Computed values

In experiments on Na6Si3OS8 (monoclinic), the band gap is 3.57 eV. We ran DD-RSH-CAM on Na6Si3OS8 in P21/c (on the r2SCAN structure) and found that its theoretical band-gap energy is 5.88 eV.

When CaFeSn2O6 in P42/nmc (at 600 K) is calculated with r²SCAN+U, the cubic anharmonicity of the forces at classical thermal amplitudes as a percentage of the harmonic term is 21, the percent of heat-carrying phonon scattering due to four-phonon processes is 32 and the off-diagonal contribution to lattice thermal conductivity in percent is 41.

We ran r²SCAN+rVV10 with HSE06 band edges on an oxygen vacancy in C2H4CdN8O2 in P-1 (site 2i at 0.15 0.42 0.7, in equilibrium with the phases into which the crystal would decompose) and found that its defect formation energy ΔHD,q (q = +2, EF = EV) is -1.95 eV, its defect formation energy ΔHD,q (q = +1, EF = EV) is 0.36 eV and its defect formation energy ΔHD,q (q = 0, EF = EV) is 1.32 eV.

When Mo3In in P4/mmm is calculated with DFT-r2SCAN, the volume per atom is 17.0 Å³/atom.

We ran DFT-r2SCAN on double perovskite Sr2TmRuO6 and found that its average on-site force constant of Sr is 97 N/m, its average on-site force constant of Tm is 277 N/m, its average on-site force constant of Ru is 570 N/m and its average on-site force constant of O is 180 N/m.

When NaBa3TaO6 in R-3c is calculated with an estimate of Ce³⁺'s light (r²SCAN+U ΔSCF and a learned potential's force constants, scaled to measurement), the est. Ce(III) 5d-to-4f transition energy in emission is 2.72 eV.

When Rb2LiVF6 in Fm-3m is calculated with r²SCAN+U, the convex hull distance ΔE_hull is 0.0 meV per atom and the mass per unit volume is 4.13 g/cc.

We ran r²SCAN+U on Mn3V(PO4)6 in R3 and found that its average Mn Bader charge is 2.17 e, its average V Bader charge is 2.51 e, its average P Bader charge is 3.90 e and its average O Bader charge is -1.35 e.